K2EuSiSe5 (P21/c): theory against experiment

Volume
- calculated, HSEsol: 27.93 Å³/atom
- calculated, DFT (r2SCAN): 28.52 Å³/atom
- calculated, r2SCAN+D3: 27.78 Å³/atom
- calculated, PBE0: 29.41 Å³/atom
- calculated, DFT-PBE: 29.31 Å³/atom
- calculated, hybrid DFT (HSE06): 29.45 Å³/atom
- calculated, optB86b-vdW: 27.81 Å³/atom
- calculated, vdW-DF-cx: 27.67 Å³/atom
- calculated, DFT (LDA): 26.05 Å³/atom
- calculated, r2SCAN0: 28.88 Å³/atom
- calculated, AM05: 28.18 Å³/atom
- calculated, DFT-PBEsol: 27.33 Å³/atom
- calculated, B3LYP: 31.68 Å³/atom
- calculated, vdW-DF2: 30.95 Å³/atom
- measured: 28.44 Å³/atom (171 K, diffraction)

Band gap
- calculated, hybrid DFT (HSE06): 1.94 eV
- calculated, HISS, on the r2SCAN+rVV10 structure: 2.57 eV
- calculated, r2SCAN0, on the r2SCAN+rVV10 structure: 2.90 eV
- calculated, r2SCAN+U, with Eu²⁺ and U = 5 eV, on the r2SCAN+rVV10 structure: 1.95 eV
- calculated, RPBE: 0.24 eV
- calculated, DFT-PBEsol: 0.25 eV
- calculated, DFT (LDA): 0.26 eV
- calculated, HLE17, on the r2SCAN+rVV10 structure: 2.02 eV
- calculated, DFT-PBE: 0.22 eV
- calculated, DFT (r2SCAN): 0.44 eV
- calculated, r2SCAN+D3: 0.45 eV
- calculated, PBE0: 2.95 eV
- calculated, HSE06, on the r2SCAN+rVV10 structure: 1.94 eV
- calculated, r2SCAN+D4: 0.45 eV
- measured: 2.0 eV (monoclinic)

Density
- calculated, r2SCAN+rVV10: 4.33 g/cm³
- measured: 4.236 g/cm³ (monoclinic, 171 K, calculated from X-ray cell)